First-principles data

According to r²SCAN, ScMgAg (I4mm) has a volume of 20.6 Å^3/atom.

At the r²SCAN level, La4NiPt2 (C2/m) shows a volume of 28.7 Å^3/atom.

According to r²SCAN, chalcopyrite AgInSe2 has a volume of 28.1 Å^3/atom. In the lab, it shows a volume of 27.00 Å³/atom (diffraction).

According to r²SCAN+U, UZr2F12 (C2/m) has a volume of 13.4 Å^3/atom.

At the r²SCAN level, half-Heusler ScPtSb shows a volume of 21.4 Å^3/atom.

At the r²SCAN level, W2Ni3Si (Amm2) shows a volume of 12.0 Å^3/atom.

At the HSE06 level, ZnGa(PO4)F2 (Pna21) shows a volume of 10.5 Å^3/atom.

At the PET-OMat-S (machine-learned potential) level, Mo4Al3 (I4/mmm) shows a volume of 15.5 Å^3/atom.

According to r²SCAN, CaPbTeO6 (P312) has a volume of 14.1 Å^3/atom.

According to r²SCAN+rVV10, Au3HfTe4 (P-43m) has a volume of 29.1 Å^3/atom.

At the r²SCAN level, NbWNi6 (Pmm2) shows a volume of 11.8 Å^3/atom.

At the r²SCAN level, Cd2NF (Fd-3m) shows a volume of 14.6 Å^3/atom.